Compound; Space group; Case; Method; Remark; Result; experimental value
monoclinic lanthanum tantalate; P21/c; N_O center, site 4e at 0.33 0.67 0.95; HSE; -; "(3+/2+) CTL above the VBM 2.09 eV; (3+/2+) CTL below the CBM 2.94 eV"; -
Cu2MoS4; P-42m; -; r²SCAN+rVV10; -; "per-axis rms displacement of Cu atoms from equilibrium at 0 K 0.050 angstrom; per-axis rms displacement of Mo atoms from equilibrium at 0 K 0.037 angstrom; per-axis rms displacement of S atoms from equilibrium at 0 K 0.054 angstrom"; -
orthorhombic CaCe2N4Th; Cmmm; -; r²SCAN; -; K_0 120 GPa; -
CuAu-I-type AsGa2Sb; -; -; HSE06 + SOC; -; "S_a (undoped, 300 K) -496 μV/K; S_a (undoped, 600 K) -276 μV/K; S_a (undoped, 900 K) -194 μV/K; S_c (undoped, 300 K) -601 μV/K; S_c (undoped, 600 K) -292 μV/K; S_c (undoped, 900 K) -190 μV/K"; -
triclinic B2S5Sr2; P1; -; r²SCAN+rVV10; -; "elastic shear modulus 12.6 GPa; tensile modulus 32.7 GPa; Poisson's ratio σ 0.30; crystallographic density D_x 2.66 g/cm3; bulk modulus 21.3 GPa; universal anisotropy factor A_U 3.0"; -
monoclinic LaLi3Te6Y2; C2/m; -; r²SCAN+rVV10; -; "electron effective mass at 4° from c* 0.48 mₑ; m_e* perpendicular to that axis 0.41 mₑ"; -
Ca4PAsI2; P2/m; -; DFT-LDA; -; atomic volume 27.9 Å³ per atom; -
Ba2SmInSe5; Cmc21; -; r²SCAN; -; "length of lattice vector a 4.323 angstrom; b 19.123 angstrom; c 13.450 angstrom"; a = 4.287, b = 18.805, c = 13.25 Å (153 K, diffraction, on the paper's own axes)
triclinic Cr3(PO4)2 (chromium(II) phosphate); P-1; -; r²SCAN+U; -; total magnetic moment per atom 0.00 μ_B/atom; -
orthorhombic CaZrO3 (calcium zirconate); Cmcm; -; r²SCAN; -; "ω_max 720 cm⁻¹; mean phonon frequency 333 cm⁻¹; Debye temperature from the first moment of the phonon density of states 639 K; largest phonon band gap 0 cm⁻¹; ZPE 62.0 meV/atom; specific heat at constant volume at 298 K 0.552 kJ/(kg K)"; -
tetragonal LuScSi; I4/mmm; -3% biaxial strain in the (001) plane; CHGNet 0.3.0 (machine-learned potential); -; atomic volume 21.3 Å³ per atom; -
amorphous Si36.36N18.18O45.45 (at.%); -; N_O center, mean over sites; HSE; "this method failed its lab check in oxides; a learned potential made the glass; HSE06 spreads holes too much in silica; often metastable"; "(+/0) CTL above the VBM 0.30 eV; donor ionization energy (+/0) 5.16 eV"; -
monoclinic Ag2HfSe4Tl2; C2/m; -; r²SCAN+rVV10; -; "effective electron mass in the b direction 0.18 mₑ; m_e* (4° from [10−1]) 0.46 mₑ; electron effective mass at 25° from c* 1.4 mₑ"; -
monoclinic Ca2NiSn2; C2/m; (001) face, Ca-terminated, with Sn beneath; r²SCAN; -; surface formation energy 0.77 J/m^2; -
orthorhombic AlSb3Sr3; Cmce; neutral V_Sb center, site 8f at 0 0.21 0.39, Sb-rich; r²SCAN+rVV10; -; unrelaxed formation energy E_f 3.31 eV; -
tetragonal CuRhScZn; I-4m2; -; r²SCAN; -; "EFG V_zz (Sc) -0.61 ×10²¹ V/m²; EFG asymmetry parameter η at the Sc site 0.00; magnitude of e²qQ/h at the Sc site 3.22 MHz; highest ν_NQR(Sc) 0.691 MHz; EFG V_zz (Rh) 1.40 ×10²¹ V/m²; EFG asymmetry parameter η at the Rh site 0.00"; -
orthorhombic CsH2PO2 (cesium hypophosphite); Pnma; -; r²SCAN; -; atomic volume 18.5 Å³ per atom; volume = 18.31 Å³/atom (298 K, diffraction)
cubic Cd3MgS4; P-43m; -; r²SCAN; signs depend on the cell's orientation; second-order NLO tensor element d14 9.38 pm/V; -
orthorhombic CGaV3; Cmcm; -; r²SCAN; -; "elastic shear modulus 93 GPa; tensile modulus 240 GPa"; -
orthorhombic GaLaMo; Pmma; -; r²SCAN; the magnetic order is undecided; "site magnetic moment (max.) 0.10 Bohr magnetons; magnetic polarization J 0.01 T; modulus of the electron spin polarization P(E_F) 15 %"; -
monoclinic Br4CaLa; C2/c; -; r²SCAN+rVV10; -; "number of electrons in occupied 5d states per La atom 1.8; occupied La 5d band center relative to the Fermi level -4.03 eV; number of electrons in occupied 4f states per La atom 0.2; occupied La 4f band center relative to the Fermi level -3.15 eV; number of electrons in occupied 4p states per Br atom 5.5; occupied Br 4p band center relative to the Fermi level -6.04 eV"; -
trigonal kalsilite (AlKO4Si); -; -; r²SCAN; -; "high-frequency relative permittivity 2.36; refractive index n 1.54; optical anisotropy Δn 0.003; reflectance in the transparent region below the gap 0.045; α_e 7.49 Å³ per formula unit; max. polar LO freq. 1130 cm⁻¹"; AlKO4Si (kaliophilite): refractive index = 1.532 (at 589 nm, single tabulated index), size of the birefringence = 0.005 (single crystal, at 589 nm)
tetragonal Al2GaLaZn; I-4m2; -; r²SCAN; -; "EFG V_zz (Al) 0.48 ×10²¹ V/m²; EFG asymmetry parameter η at the Al site 0.23; magnitude of e²qQ/h at the Al site 1.69 MHz; highest ν_NQR(Al) 0.503 MHz"; -
monoclinic C2Cl4Lu3Sc; Pm; -; MS-PBEl; doubtful: it includes the strain energy of another functional's geometry; E_f -1.55 eV/atom; -